Calculated properties

compound & symmetry & case & functional & remark & result & expt. \\
\hline
Na(110) deposited on rock salt-type TiN(110) & - & - & r²SCAN+rVV10 & - & interfacial work of separation 1.51 J/m^2; adhesion work (no more than twice the surface energy of the metal) 0.53 J/m^2; Young–Dupré contact angle 0 deg; interfacial distance 1.90 Å & - \\
NbCoCa2O6 & P2_1/c, No. 14 & - & r²SCAN+U & - & mh* (3° from c) 4.4 m_e; hole mass along the b-axis 4.5 m_e; effective hole mass along a direction tilted 3° from the normal to the b–c plane 5.2 m_e & - \\
BiPdLa & F-43m, No. 216 & - & B3LYP & - & elastic tensor component C33 114 GPa; elastic tensor component C44 28.8 GPa; elastic tensor component C66 28.8 GPa & - \\
La2AsTe & R-3m, No. 166 & - & r²SCAN+rVV10 & - & distance between the nearest lanthanum and arsenic atoms 3.05 Å; distance between the nearest lanthanum and tellurium atoms 3.28 Å & - \\
AgCd2AlO4 & I-42m & - & r2SCAN meta-GGA & - & average electron effective mass 0.24 m_e & - \\
TiSrO3 & Amm2, No. 38 & - & r2SCAN meta-GGA & - & average volume per atom 12.0 A^3/atom & TiSrO3 (Pm-3m): volume = 11.85 Å³/atom (diffraction) \\
HfZrV4 & F-43m & neutral Hf-on-V antisite, 24-atom cell, from the pure elements & r2SCAN meta-GGA & - & defect formation enthalpy ΔHf 0.58 eV & - \\
Co7B3 & P6_3mc, No. 186 & - & r2SCAN meta-GGA & - & Co 3d orbital occupancy per atom 7.8; barycentre of the filled part of the Co 3d band referenced to the Fermi energy -2.84 eV; B 2p orbital occupancy per atom 2.8; barycentre of the filled part of the B 2p band referenced to the Fermi energy -4.97 eV & - \\
V2O5 & P2_1/c, No. 14 & p-type carriers & r²SCAN with spin–orbit coupling & The holes are so heavy that they may hop rather than move in bands, which the calculation assumes & peak thermoelectric power factor per relaxation time at room temperature 18 ×10¹⁰ W/(m K² s); peak thermoelectric power factor per relaxation time at 600 K 23 ×10¹⁰ W/(m K² s); peak thermoelectric power factor per relaxation time at 900 K 22 ×10¹⁰ W/(m K² s) & - \\
Cu2PdMg8 & Immm, No. 71 & - & r2SCAN meta-GGA & - & energy width ΔE of the hyperbolic window 0.00 eV; interband ε2 averaged over 800–2500 nm 39 & - \\
NpBe2TlCl8 & R-3, No. 148 & - & r²SCAN+U & - & average volume per atom 25.5 A^3/atom & - \\
Fr2NaInCl6 & Fm-3m & - & r2SCAN meta-GGA & - & r2SCAN gap without SOC 3.75 eV & - \\